r²SCAN+rVV10 run on Zn₃BeTe₄ (I4̄2m, tetragonal) finished: vib. free energy (50 K) = 30 meV per atom, vib. free energy (100 K) = 24 meV per atom, vib. free energy (200 K) = 2 meV per atom, vib. free energy (298 K) = -31 meV per atom, vib. free energy (600 K) = -176 meV per atom, vib. free energy (1000 K) = -427 meV per atom
HSE06 + spin-orbit coupling run on half-Heusler yttrium platinum antimonide, p-type transport finished: S at carrier concentration 1e+18 cm⁻³ and T = 300 K = 350 uV/K, S at carrier concentration 1e+19 cm⁻³ and T = 300 K = 167 uV/K, S at carrier concentration 1e+20 cm⁻³ and T = 300 K = 51 uV/K
r²SCAN run on EuIn₄ (C2/m, monoclinic) finished: ρ_calc = 7.30 g/cm³
GGA-PBEsol run on silver indium telluride (I4̄2d, tetragonal), biaxially strained by -1.6% in the (100) plane (remark: without LO-TO splitting) finished: highest phonon wavenumber at q = 0 (without LO–TO splitting) = 167 1/cm [observed: unstrained AgInTe2 (I-42d): highest zone-centre phonon 168 cm⁻¹ (far-infrared reflectivity)]
r²SCAN run on magnesium sulfate (Pmn2₁, orthorhombic) finished: density of states effective mass for electrons = 0.50 m0, 300 K effective density of conduction-band states N_C = 8.8e+18 cm⁻³, energy separation between the two lowest conduction bands = 1.90 eV, effective mass of a hole (m*_h) = 3.7 m0, effective hole mass for density of states calculations = 3.7 m0, valence band effective density of states N_v at 300 K = 1.8e+20 cm⁻³
r²SCAN run on K₃Ta₂NbO₉ (Cmmm, orthorhombic), neutral O vacancy (V_{O}) (site 2 of 4), 30 atoms/cell finished: mean radial displacement of the defect's first coordination shell (positive outward) = 0.057 Å, maximum host-atom displacement = 0.073 Å
GGA-PBEsol run on Ti3Mn2H2 (I4/mmm) finished: ΔH_f = -0.35 eV atom⁻¹
r²SCAN+D3 run on orthorhombic germanium monosulfide (Pnma, orthorhombic) (remark: D3 may have made this false) finished: static dielectric constant ε_0 = 16.4 [observed: static permittivity 25.1 (along c)]
r²SCAN+rVV10 with HSE06 band edges run on SrCa₂BiN (P4/mmm, tetragonal), C substitutional on N (C_{N}) finished: charge-state transition level (-/0) referenced to the VBM = 0.82 eV, charge-state transition level (-/0) under the CBM = 0.01 eV
r²SCAN run on GdIrO₃ (Imma, orthorhombic) finished: largest site-resolved magnetic moment = 6.82 μ_B, saturation magnetic polarisation J_s = 1.24 T
r²SCAN with HSE06 band edges run on LuTaO4 (I41/a), interstitial O (remark: further charges may be stable) finished: unpaired-electron count n_unp at a net charge of +2 = 0.00, unpaired-electron count n_unp at a net charge of +1 = 1, unpaired-electron count n_unp at a net charge of 0 = 0.00, unpaired-electron count n_unp at a net charge of -2 = 0.00
r²SCAN run on LiAlCl4 (P21/c) finished: Fröhlich polaron constant α of conduction electrons = 3.09, electron polaron binding energy E_p = 113 meV, electron polaron effective mass = 0.94 m0, ⟨ħω_LO⟩ = 35 meV
r²SCAN+rVV10 with HSE06 band edges run on Fm-3m NaCl(100) on P4mm BaTiO3(100), fit 2 finished: hole barrier from the film into the substrate = -0.397 eV, electron barrier from the substrate into the film = 3.00 eV
r²SCAN run on MgLaNi₂P₂ (P3̄m1, trigonal) finished: C33 = 109.8 GPa, C44 = 66.87 GPa, Poisson's ratio (Hill) = 0.287, longitudinal sound velocity v_l (polycrystalline) = 5.648 km s⁻¹, polycrystalline transverse sound velocity = 3.084 km s⁻¹, Θ_D (elastic) = 406.3 K
r²SCAN run on Ba₂Ga₃Ge (Fmmm, orthorhombic) finished: free-carrier plasma energy without interband screening = 1.66 eV, minimum unscreened plasma energy over polarizations = 1.30 eV, lowest-energy plasmon = 10.95 eV, solar-weighted absorptance of an optically thick sample = 56 %, visible light transmission (VLT) through a 10 nm film = 35 %, energy width ΔE of the hyperbolic window = 0.00 eV
r²SCAN run on Ca2LaIn3 (Cmmm) finished: CIELAB lightness L* = 82, redness (a*) = 1, b* value = 1, CIELAB chroma C* = 1
HSE run on Be₄SO₃ (Amm2, orthorhombic), biaxially strained by -1% in the (001) plane finished: computed band gap = 4.13 eV
r²SCAN+rVV10 run on Cd₂Sn₂Sb₃As (C2, monoclinic), temperature: 600 K finished: frequency at 50% cumulative lattice thermal conductivity = 23 1/cm, frequency at 90% cumulative lattice thermal conductivity = 76 1/cm
r²SCAN with HSE06 band edges run on MgSeO3 (Pnma), interstitial Mg, in the growth that favours it most (remark: further charges may be stable) finished: ΔE_f(q = +2) with the Fermi energy at the VBM = 0.65 eV, ΔE_f(q = +1) with the Fermi energy at the VBM = 3.52 eV, ΔE_f(q = 0) with the Fermi energy at the VBM = 6.20 eV
r²SCAN+rVV10 run on a-Nb₀.₃₇La₀.₃₆Hf₀.₂₇O₂.₀₀₅ (remark: a learned potential made the glass) finished: ε_∞ = 4.42, static dielectric constant ε_0 = 24.1
r²SCAN run on HfTa₄N₃ (R3̄m, rhombohedral) finished: shear modulus G = 116 GPa, Young's modulus of elasticity = 306 GPa
r²SCAN run on Y₃Rh₂Ga (P4/mmm, tetragonal) finished: free-carrier plasma energy without interband screening = 4.33 eV, minimum unscreened plasma energy over polarizations = 4.08 eV, lowest-energy plasmon = 12.51 eV, −ε_1/ε_2 at 633 nm = 0.29, solar-weighted absorptance of an optically thick sample = 42 %, visible light transmission (VLT) through a 10 nm film = 35 %
r²SCAN run on Er₄Sb₃ (I4̄3d, cubic) finished: superconducting Tc at mu* = 0.10 in the absence of 4f moments = 1.9 K, superconducting Tc at mu* = 0.16 in the absence of 4f moments = 0.70 K
r²SCAN run on Cu₃InCr₈S₁₆ (R3m, rhombohedral) finished: total magnetic moment per atom = 0.79 Bohr magnetons per atom
r²SCAN run on LiZr5P6 (C2/m) finished: average Bader charge of Li = 0.89 e, average Bader charge of Zr = 1.81 e, average Bader charge of P = -1.66 e
r²SCAN run on (001) UPdGe surface (Pnma, orthorhombic), PdGe-terminated, with U beneath finished: isotropic part of the surface stress tensor (positive for tension) = 2.4 N/m
HSE run on Rb₂NiP₂ (Cmcm, orthorhombic) finished: computed band gap = 1.87 eV
r²SCAN+rVV10 shifted to the HSE06 gap run on Fr₂MnVS₄ (C2/c, monoclinic) finished: computed absorption onset energy minus bandgap = 0.31 eV, threshold energy for direct absorption of 10 per micrometer = 2.26 eV, direct absorption coefficient at 589 nm = 0.00 per μm, ideal solar cell efficiency for a 0.5 μm thick absorber with direct absorption only = 11.2 %
HSE run on ordered Ta₀.₅Nb₂.₅N₅ (Cm, monoclinic) finished: volume = 12.7 Å³ per atom
r²SCAN run on YSi₃N₅ (P2₁2₁2₁, orthorhombic) finished: single-axis rms displacement u_rms (Y, 298 K) = 0.074 Å, single-axis rms displacement u_rms (Si, 298 K) = 0.054 Å, single-axis rms displacement u_rms (N, 298 K) = 0.073 Å
r²SCAN+rVV10 run on AgRuS₃ (Pnma, orthorhombic) finished: computed band gap = 0.00 eV
SCAN run on WFe₂Ni (P4/mmm, tetragonal), P = 5 GPa finished: electronic DOS in a window of about ±0.2 eV centered on the Fermi energy = 0.465 states/eV per atom, mean magnitude of the group velocity on the Fermi surface = 3.961 10⁵ m/s, spin polarisation in the vicinity of the Fermi level = -56.01 %, highest spin moment of any atom = 1.605 μ_B